Calculated properties

We ran r²SCAN on Na2AlBO4 (space group I-4) (no spin) and found that its formation energy is -2.58 eV/atom.
When WMnAs₂ (space group No. 31) is calculated with r²SCAN, the volume is 16.1 Å³/atom.
We ran r2SCAN+rVV10 on EuBi₃O₄Cl₃ (space group No. 107) and found that its net magnetic moment is 0.61 μB/atom.
We ran r²SCAN on YMoN₃ (space group No. 26) and found that its mean phonon frequency (Y) is 169 cm-1, its mean phonon frequency (Mo) is 265 cm-1 and its mean phonon frequency (N) is 500 cm-1.
We ran r²SCAN on Ta₅RhIr₄ (space group No. 123) and found that its bulk modulus is 288 GPa.
We ran r²SCAN on TaNiPd₂ (space group No. 139) (remark: metallic, and in good metals electrons carry most of the heat) and found that its bulk over shear modulus is 2.41, its longitudinal sound speed is 5.25 km/s, its transverse sound speed is 2.71 km/s, its mean sound speed is 3.04 km/s, its Debye temperature is 373 K and its minimum lattice thermal conductivity is 1.0 W/(m K).
When rubidium uranate (space group No. 139) is calculated with r²SCAN, the electrons per atom (filled shells, O 2p) is 4.7 and the band centre from the valence band top (filled shells, O 2p) is -2.10 eV.
When La₃Ru₈B₆ (space group No. 69) is calculated with PBEsol, the net magnetic moment is 0.00 μB/atom.
When Sc₃ZrCu₄ (space group No. 123) is calculated with r²SCAN, the interband ε2 (0.5 eV) is 86, the interband ε2 (0.75 eV) is 53, the interband ε2 (1 eV) is 21, the interband ε2 (1.25 eV) is 12, the interband ε2 (1.5 eV) is 9.9 and the interband ε2 (2 eV) is 8.9.
We ran r²SCAN on SrAu₂Sn (space group No. 194) and found that its elastic constant (C11) is 100 GPa, its elastic constant (C12) is 58.4 GPa, its elastic constant (C13) is 38.2 GPa, its elastic constant (C33) is 49.1 GPa and its elastic constant (C44) is 25.7 GPa.
When Ga₄CO₄ (space group No. 36) (calculated at 300 K) is calculated with r²SCAN, the frequency below which heat is carried in 100 nm grains (50%) is 86 cm-1 and the frequency below which heat is carried in 100 nm grains (90%) is 208 cm-1.
We ran r²SCAN on Si₅C₃Ge₂ (space group No. 119) (+1.6% biaxial strain parallel to (001)) and found that its lowest optical phonon at the zone centre (negative if imaginary) is 89.29 cm⁻¹.
We ran PBEsol on LuNi (space group No. 62) and found that its formation energy is -0.48 eV/atom. When it is measured, the formation enthalpy is -95 kJ/mol (by high-temperature direct synthesis calorimetry).
When C₁₆H₂₀AuN₄NaO₄S₆ (space group No. 2) is calculated with r2SCAN+rVV10, the electrons per atom (filled shells, Au 5d) is 9.1, the band centre from the valence band top (filled shells, Au 5d) is -4.94 eV, the electrons per atom (filled shells, C 2p) is 2.7, the band centre from the valence band top (filled shells, C 2p) is -5.75 eV, the electrons per atom (filled shells, O 2p) is 4.5 and the band centre from the valence band top (filled shells, O 2p) is -4.54 eV.
When C₉H₁₂Cu₂N₈O₃ (space group No. 2) is calculated with r2SCAN+rVV10, the mean Bader basin volume (Cu) is 9.9 Å³, the mean Bader basin volume (C) is 7.2 Å³, the mean Bader basin volume (O) is 14.4 Å³, the mean Bader basin volume (N) is 16.5 Å³ and the mean Bader basin volume (H) is 5.5 Å³.
We ran r²SCAN on NiFeS₄ (space group No. 14) and found that its mean electron effective mass is 1.30 m_e.
When Ta₄FeIr₃ (space group No. 139) is calculated with PBEsol+DMFT, the largest lasting moment of a d shell in the paramagnet is 0.430 μB, the largest instantaneous moment of a d shell is 1.816 μB and the mass enhancement of the quasiparticles is 1.143.
When Y₂Sc₄SiS₅ (space group No. 12) is calculated with r²SCAN, the density is 3.87 g/cm³, the energy above competing phases is 26 meV/atom, the cohesive energy is 5.60 eV/atom and the states at Fermi level is 0.43 per eV per atom.
We ran PET-OMat-S (machine-learned potential) on CrMnSb2O8 (space group Cmmm) (+2.25% shear strain between [010] and [100]) and found that its energy relative to the unstrained cell is 0.598 meV/atom and its shear stress is 0.817 GPa.
We ran HSE06 + SOC on p-type conduction in rhombohedral tricalcium silicate and found that its Seebeck coefficient at 900 K (doping 1e+18 per cm³) is 790 μV/K, its Seebeck coefficient at 900 K (doping 1e+19 per cm³) is 592 μV/K, its Seebeck coefficient at 900 K (doping 1e+20 per cm³) is 394 μV/K and its Seebeck coefficient at 900 K (doping 1e+21 per cm³) is 198 μV/K.
We ran r²SCAN on GdIn₁₂Al₃F₂₄ (space group No. 69) and found that its density is 4.48 g/cm³ and its cohesive energy is 4.21 eV/atom.
When Ba₃Si₂As₄ (space group No. 15) is calculated with r2SCAN+rVV10, the gap slope with pressure is -36.3 meV/GPa, the computed gap slope with log volume is 1.57 eV, the computed least direct gap slope with log volume is 2.35 eV and the hydrostatic bulk modulus is 43.1 GPa.
We ran HISS on NbCuSn (space group No. 194) (remark: without LO-TO splitting) and found that its highest zone-center phonon frequency is 216 cm-1.
We ran r2SCAN+rVV10 with HSE06 band edges on a substitutional Mn impurity at the Cd site in ordered Hg₀.₂₅Cd₀.₇₅Cl₂ (space group No. 166) and found that its zero phonon line (electron capture at charge +1) is 2.62 eV.
When Ag₃PtCu₂Al₂ (space group No. 69) is calculated with PET-MAD-S 1.6 (machine-learned potential), the formation energy is -0.18 eV/atom.
We ran r²SCAN on Sr₃AlSn₃ (space group No. 12) and found that its plasma frequency is 1.47 eV, its rms Fermi velocity is 3.30 ×10⁵ m/s, its resistivity times mean free path is 79.0 ×10⁻¹⁶ Ω m², its lowest plasma frequency is 1.13 eV, its highest plasma frequency is 1.92 eV and its resistivity times mean free path along best axis is 49.3 ×10⁻¹⁶ Ω m².
When MoNiCu₂ (space group No. 99) is calculated with PBEsol, the density of states within about 0.2 eV of the Fermi level is 0.685 states/eV per atom, the mean Fermi velocity is 3.625 10⁵ m/s, the shear modulus (Hill average) is 86.84 GPa, the Young's modulus (Hill average) is 228.7 GPa, the elastic constant C11 is 352.3 GPa and the elastic constant C12 is 120.6 GPa.
We ran r²SCAN on Na₂SrIrO₄ (space group No. 119) and found that its energy above hull is 45 meV/atom, its cohesive energy is 4.58 eV/atom, its density is 5.74 g/cm³ and its formation energy with spin-orbit coupling is -1.777 eV/atom.
When InGaSnF6 (space group P3m1) is calculated with r2SCAN+rVV10 shifted to the HSE06 gap, the onset of direct absorption at 1 per μm is 4.01 eV, the computed onset above band gap is 0.13 eV, the onset of direct absorption at 10 per μm is 4.35 eV, the direct absorption at 589 nm is 0.00 per μm and the efficiency of an ideal solar cell 0.5 μm thick by direct absorption is 0.0 %.
When Zr₃NbO (space group No. 221) is calculated with r²SCAN, the shear modulus is 63 GPa and the Young's modulus is 166 GPa.
When RbOsO₄F (space group No. 12) is calculated with r²SCAN, the hole mass (at 21° from [10−1]) is 42 m_e.
We ran r²SCAN on Ti₆NbMoC₄ (space group No. 160) and found that its density of states within about 0.4 eV of the Fermi level is 0.684 states/eV per atom.